DFT results

Mg$_{3}$Te$_{2}$Se (space group Cc), $\mathrm{Eu_{Mg}}$, Wyckoff site 4a, (x, y, z) = (0, 0.07, 0), atomic chemical potentials minimizing the defect formation energy by r²SCAN+rVV10 with HSE06 band edges -> formation energy with the Fermi level at midgap 1.15 eV
Rh6Sn5B2 (space group P-62m) by PBEsol with spin–orbit coupling -> phonon cutoff energy 77 meV
Y$_{3}$O$_{3}$S (space group R$\bar{3}$) by r²SCAN -> in-plane (ab) electron effective mass 0.57 m₀, effective electron mass in the c direction 0.78 m₀
Pb$_{2}$SnZnSe$_{4}$ (space group Pm) by r²SCAN -> average distance from the Sn site to its 4 nearest neighbors 2.897 Å
C$_{11}$H$_{13}$ClN$_{2}$O (space group P$\bar{1}$) by r²SCAN+rVV10 -> mean net atomic charge of C from Bader analysis 0.16 e, mean net atomic charge of H from Bader analysis 0.15 e, mean net atomic charge of O from Bader analysis -1.24 e, mean net atomic charge of N from Bader analysis -0.86 e, mean net atomic charge of Cl from Bader analysis -0.75 e
SrHfTe3 (space group C2/m), at 300 K by r²SCAN+rVV10 -> cubic anharmonicity of the forces at classical thermal amplitudes as a percentage of the harmonic term 20, Γ$_{4ph}$ as a percentage of Γ$_{total}$ for heat-carrying phonons 6, tunnelling contribution as a percentage of thermal conductivity 8
SrZn$_{2}$N$_{2}$ (space group P$\bar{3}$m1) by HSE06 -> computed bandgap 1.66 eV; vs experiment: band gap 1.6 eV (powder)
HfZrO$_{4}$ (space group Pc), $\mathrm{Sr_{Hf}}$, ordered alloy by HSE06 (remark: the host may rearrange around Sr_Hf(+2)) -> total spin moment for q = +2 2 μB